First-principles data

| formula | space group | case | functional | remark | result | expt. |
|---|---|---|---|---|---|---|
| TiZrNiN₂ | #107 | - | r2SCAN | - | density ρ 6.74 g/cm^3; E_compound − E_competing phases 96 meV atom⁻¹; cohesion energy 6.38 eV per atom; DOS(EF) 0.48 per eV per atom | - |
| CuLa₂CsSe₆ | #12 | - | HSE06 | - | calculated band gap 1.43 eV | - |
| Tl2IBr | Fm-3m | - | r²SCAN+rVV10 | - | lowest optical phonon frequency at Γ 38 cm-1; frequency of the highest optical mode at the Γ point (LO–TO splitting included) 99 cm-1; average frequency of the IR-active modes 38 cm-1 | - |
| MoP | #187 | at 5 GPa | LDA | - | calculated band gap 0.00 eV | MoP (P-6m2) at ambient pressure: band gap 0 eV (a metal, no gap) |
| NaK₂OI | #63 | - | r²SCAN+rVV10 | - | atomic volume 29.6 Å^3/atom | - |
| Ag | Fm-3m | - | PBEsol | - | atomic volume 16.6 Å^3/atom | volume 16.87 Å³/atom (diffraction) |
| Na3LiBr4 | Pm-3m | - | SCAN | doubtful: it includes the strain energy of another functional's geometry | E_f -1.87 eV per atom | - |
| FeNiP | P-62m | double counting: fixed, kelvin: 600 | PBEsol+DMFT at 600 K with a fixed double counting, paramagnetic | - | calculated paramagnetic-phase band gap from dynamical mean-field theory 0.0 eV; DMFT quasiparticle mass enhancement m*/mb 2.1; γ per formula unit (DMFT) 27.5 mJ/(mol K²); largest long-lived local moment along one axis in paramagnetic DMFT 0.8 μB; maximum DMFT instantaneous local moment √⟨m_z²⟩ 1.79 μB | - |
| AlB₂N₂P | #156 | -2% biaxial strain in the (0001) plane | HSEsol | - | calculated lowest direct band-gap energy E_dir 2.364 eV | - |
| Mo₂ScTlO₈ | #164 | - | r²SCAN+rVV10 | - | E_f -2.39 eV per atom | - |
| InBP₂ | #115 | - | r2SCAN | doubtful: it includes the strain energy of another functional's geometry | excess enthalpy over a mechanical mixture of F-43m InP and F-43m BP 406.8 meV atom⁻¹ | - |
| Ga₂Fe₃Zr₃Si | #189 | - | PBE | - | maximum local magnetic moment 1.37 μB; saturation magnetization 0.00 T; absolute DOS spin polarization at EF 0.0 %; ferromagnetic stabilization energy relative to the lowest competing magnetic order -36 meV per magnetic atom | - |
| Ni₂FeCr | #139 | double counting: fixed, kelvin: 600 | PBEsol+DMFT at 600 K with a fixed double counting, paramagnetic | - | calculated paramagnetic-phase band gap from dynamical mean-field theory 0.0 eV; long-lived local magnetic moment (DMFT) 1.9 μB; instantaneous local moment (DFT+DMFT) 2.79 μB | - |
| Ti3AuH3 | Pm-3n | - | r2SCAN | - | E_f -0.51 eV per atom | - |
| Al₂Pt₂Lu | #139 | - | r2SCAN | - | solar-weighted absorptance of a planar surface 30 %; Q_LSP (−ε′/ε″) at 633 nm 1.37; optical reflectance for 633 nm light 75 %; visible light transmission (VLT) at 10 nm film thickness 44 % | - |
| InMg₃Sr₂ | #194 | - | r²SCAN, for the best-conducting or the mean polarisation | - | lowest plasmon energy for the electric field along the most conductive direction or averaged over directions 10.07 eV | - |
| ReAlBi₂O₈ | #6 | - | r2SCAN | - | high-frequency dielectric constant 3.55; lowest optical phonon frequency at Γ 35 cm-1; frequency of the highest optical mode at the Γ point (LO–TO splitting included) 998 cm-1 | - |
| B2 AlRh | #221 | - | LDA | - | elastic tensor component C44 123.7 GPa; VRH Poisson's ratio 0.301; vL (polycrystal) 6.603 km/s; speed of sound (shear waves, polycrystal) 3.520 km/s; θD^el 499.1 K | - |
| laurionite-type PbOHI | - | - | r²SCAN+rVV10 | - | E_f -1.07 eV per atom | - |
| AlCrO₄H₂ | #26 | - | PBE | - | E_f -1.93 eV per atom | - |
| LaCI | C2/m | - | r²SCAN+rVV10 | - | exfoliation energy normalised by in-plane area 13.5 meV/Å^2 | - |
| NiGeTeO6 | R3 | - | r2SCAN | - | density ρ 6.16 g/cm^3; E_compound − E_competing phases 133 meV atom⁻¹; cohesion energy 4.31 eV per atom | - |
| ZrBr | #166 | - | rev-vdW-DF2 | - | density ρ 5.70 g/cm^3; E_compound − E_competing phases -22 meV atom⁻¹; DOS(EF) 0.18 per eV per atom | - |
| Y3AlO6 | R3 | - | r2SCAN | - | softest optical mode frequency at q = 0 (negative if unstable) 162.0 cm-1 | - |